Within r2SCAN+U, sodium iron oxide (Na4FeO3) [#9] is found to have an E_form of -1.5 eV atom⁻¹. In the lab, it shows a formation enthalpy of -1206 kJ/mol (298 K, acid solution calorimetry).